Computed values

Li2Sn(OH)6 (P2_1/c) / r2SCAN / S_vib at 50 K: 10 J/(mol K) / S_vib at 100 K: 40 J/(mol K) / S_vib at 200 K: 114 J/(mol K) / S_vib at 298 K: 184 J/(mol K) / S_vib at 600 K: 357 J/(mol K) / S_vib at 1000 K: 508 J/(mol K)
ZrCoGa (P-62m) / r²SCAN, harmonic, at constant volume / harmonic phonon specific heat Cph at 298 K using the r2SCAN functional: 70.2 J/(mol K)
GeSi7 (Cmm2) / r2SCAN / lowest zone-center optical phonon frequency (negative if imaginary): 112.4 cm^-1 / coefficient of linear expansion at room temperature averaged over the three principal axes: 2.710 10⁻⁶/K / mean Gruneisen parameter ⟨γ⟩ (300 K): 0.447 / CP(T = 300 K): 162.72 J/(mol K) / entropy at 298.15 K: 166.48 J/(mol K)
Ti2Ni2Au (P4/mbm) / r2SCAN / convex hull distance ΔE_hull: 0.0 meV per atom / cohesive energy: 4.89 eV atom⁻¹ / total density of states (TDOS) at EF: 0.52 per eV per atom / bare linear specific-heat coefficient γb: 6.10 mJ/(mol K²) / ρ: 9.78 g/cm³ / formation energy per atom including spin-orbit coupling: -0.490 eV atom⁻¹
Sc3AgN (P4/mbm) / r2SCAN / convex hull distance ΔE_hull: 23 meV per atom / cohesive energy: 4.95 eV atom⁻¹ / total density of states (TDOS) at EF: 0.70 per eV per atom / bare linear specific-heat coefficient γb: 8.30 mJ/(mol K²) / ρ: 4.94 g/cm³
RuCuAl3 (I4mm) / PBEsol+DMFT / Sommerfeld parameter γ: 3.185 mJ/(mol K²)
Ni8Zn (I4/mmm) / r2SCAN / convex hull distance ΔE_hull: 22 meV per atom / cohesive energy: 4.33 eV atom⁻¹ / total density of states (TDOS) at EF: 1.10 per eV per atom / bare linear specific-heat coefficient γb: 23.22 mJ/(mol K²) / ρ: 9.22 g/cm³
ZrTi2Fe3 (P4/mmm) / r2SCAN / convex hull distance ΔE_hull: 83 meV per atom / cohesive energy: 4.96 eV atom⁻¹ / total density of states (TDOS) at EF: 0.78 per eV per atom / bare linear specific-heat coefficient γb: 10.98 mJ/(mol K²) / ρ: 6.70 g/cm³
LuVO3 perovskite / r²SCAN+U / mean atomic volume Vat (T = 300 K): 11.06 Å³ per atom / density at room temperature: 8.22 g/cm³ / static bulk modulus B0: 202 GPa / bulk modulus at 0 K: 197 GPa / bulk modulus at room temperature: 194 GPa / constant-pressure heat capacity at room temperature: 97.0 J/(mol K) [expt.: heat capacity = 99.6 J/(mol K) (298 K)]
L12 MnZn3 (Pm-3m) / r2SCAN / S_vib at 50 K: 10.8 J/(mol K) / S_vib at 100 K: 43.6 J/(mol K) / S_vib at 200 K: 99.2 J/(mol K) / S_vib at 298 K: 136.0 J/(mol K) / S_vib at 600 K: 204.0 J/(mol K) / S_vib at 1000 K: 254.4 J/(mol K)
Ca3ZnGa2 (P4/mmm) / r2SCAN / convex hull distance ΔE_hull: 54 meV per atom / cohesive energy: 2.63 eV atom⁻¹ / total density of states (TDOS) at EF: 0.50 per eV per atom / bare linear specific-heat coefficient γb: 7.08 mJ/(mol K²) / ρ: 3.70 g/cm³
CoPd4Sn5 (P4/mmm) / PBEsol+DMFT / Sommerfeld parameter γ: 12.72 mJ/(mol K²)
Sc7Co2S2 (Imm2), (010) surface, 6.8 Å film / PBEsol+DMFT / Sommerfeld parameter γ: 39.62 mJ/(mol K²)
chalcopyrite CuInSe2 (I-42d) / PBEsol / coefficient of linear expansion at room temperature averaged over the three principal axes: 6.628 10⁻⁶/K / mean Gruneisen parameter ⟨γ⟩ (300 K): 0.757 / CP(T = 300 K): 95.96 J/(mol K) / entropy at 298.15 K: 158.72 J/(mol K) [expt.: linear thermal expansion coefficient = 6.6 10⁻⁶/K (chalcopyrite, 300 K), standard entropy = 158.2 J/(mol K) (298.15 K, adiabatic calorimetry)]
Hf2Ir2Co2InPb (P-4m2), on the lattice of Hf2Ir2Co2InGa / PBEsol+DMFT / Sommerfeld parameter γ: 24.632 mJ/(mol K²)
RbLiAmO3 (Cmcm) / r2SCAN / convex hull distance ΔE_hull: 0.0 meV per atom / cohesive energy: 4.61 eV atom⁻¹ / total density of states (TDOS) at EF: 0.27 per eV per atom / bare linear specific-heat coefficient γb: 3.78 mJ/(mol K²) / ρ: 6.65 g/cm³ / formation energy per atom including spin-orbit coupling: -2.488 eV atom⁻¹
CrHf3Te8 (R-3m) / r²SCAN+rVV10 / convex hull distance ΔE_hull: 26 meV per atom / cohesive energy: 4.46 eV atom⁻¹ / total density of states (TDOS) at EF: 0.23 per eV per atom / bare linear specific-heat coefficient γb: 6.6 mJ/(mol K²) / ρ: 7.30 g/cm³ / formation energy per atom including spin-orbit coupling: -0.810 eV atom⁻¹
Y3Pd2PtSn3 (P-62m) / r2SCAN / convex hull distance ΔE_hull: 13 meV per atom / cohesive energy: 5.04 eV atom⁻¹ / total density of states (TDOS) at EF: 0.33 per eV per atom / bare linear specific-heat coefficient γb: 6.93 mJ/(mol K²) / ρ: 8.76 g/cm³ / formation energy per atom including spin-orbit coupling: -1.036 eV atom⁻¹
MgScIrPt (F-43m) / r2SCAN / lowest zone-center optical phonon frequency (negative if imaginary): 124.1 cm^-1 / coefficient of linear expansion at room temperature averaged over the three principal axes: 10.11 10⁻⁶/K / mean Gruneisen parameter ⟨γ⟩ (300 K): 1.978 / CP(T = 300 K): 94.76 J/(mol K) / entropy at 298.15 K: 130.04 J/(mol K)
Ca3Ni6PtC2 (R-3m) / r2SCAN / convex hull distance ΔE_hull: 0.0 meV per atom / cohesive energy: 4.90 eV atom⁻¹ / total density of states (TDOS) at EF: 0.28 per eV per atom / bare linear specific-heat coefficient γb: 7.9 mJ/(mol K²) / ρ: 7.14 g/cm³ / formation energy per atom including spin-orbit coupling: -0.304 eV atom⁻¹
Na2MgMnF6 (Pca2_1) / a learned potential, harmonic, on a structure that the potential relaxed and DFT didn't / MLIP ratio of the top to the bottom of the first phonon gap (1 if gapless): 1 / MLIP zero-point energy E_ZPE: 48.1 meV per atom / S_vib (298 K, MLIP): 246 J/(mol K)
Ti2TaSi3 (Cmmm) / PBEsol+DMFT / Sommerfeld parameter γ: 10.020 mJ/(mol K²)
Ag4Zn (I4/mmm) / r2SCAN / convex hull distance ΔE_hull: 8 meV per atom / cohesive energy: 2.60 eV atom⁻¹ / total density of states (TDOS) at EF: 0.26 per eV per atom / bare linear specific-heat coefficient γb: 3.05 mJ/(mol K²) / ρ: 9.94 g/cm³
MgAgP (P6_3/mmc) / r2SCAN / convex hull distance ΔE_hull: 284 meV per atom / cohesive energy: 2.85 eV atom⁻¹ / total density of states (TDOS) at EF: 0.014 per eV per atom / bare linear specific-heat coefficient γb: 0.09 mJ/(mol K²) / ρ: 4.99 g/cm³